GGA-PBEsol predicts that rock-salt magnesium selenide (space group Fm-3m) has a bulk modulus of 65 GPa. Experiment gives it a bulk modulus of 62.8 GPa (powder, energy-dispersive X-ray diffraction under pressure). GGA-PBEsol predicts that vanadium monoxide (space group Pm-3m) has a bulk modulus of 283 GPa.